Compound & Space group & Case & Theory & Mean atomic volume [Å^3/atom] & experiment \\
\hline
HfNiGe & F-43m, #216 & -3.6% isotropic strain within the (001) plane & GGA-PBE & 16.1 & - \\
B2NP & P-4m2, #115 & +1% strain applied along the [001] axis & GGA-PBEsol & 8.7 & - \\
zinc-blende ZnS & F-43m & - & BLYP & 21.2 & volume = 19.09 Å³/atom (diffraction) \\
ZnIn4SeS4 & R3m, #160 & - & r²SCAN+rVV10 & 25.9 & - \\
O3-sodium cobalt oxide & - & - & LDA & 8.9 & - \\
cubic sodium tetraselenophosphate & - & - & HSE & 24.6 & - \\
ErMgGa3 & Cmcm & - & r²SCAN & 20.1 & - \\
BaMgSi & Pnma, #62 & - & r²SCAN+rVV10 & 27.4 & BaMgSi (P4/nmm): volume = 27.88 Å³/atom (diffraction) \\
Mg4Ti4C3O5 & R-3m & - & r²SCAN & 9.8 & - \\
B2NAs & P-4m2, #115 & -2% isotropic strain within the (001) plane & r²SCAN+rVV10 & 9.2 & - \\
Co2NbO6 & P-31m, #162 & - & r²SCAN & 9.4 & - \\
rock-salt ScN & Fm-3m & at 2 GPa & LDA & 10.8 & ScN (Fm-3m) at ambient pressure: volume = 10.94 Å³/atom (diffraction) \\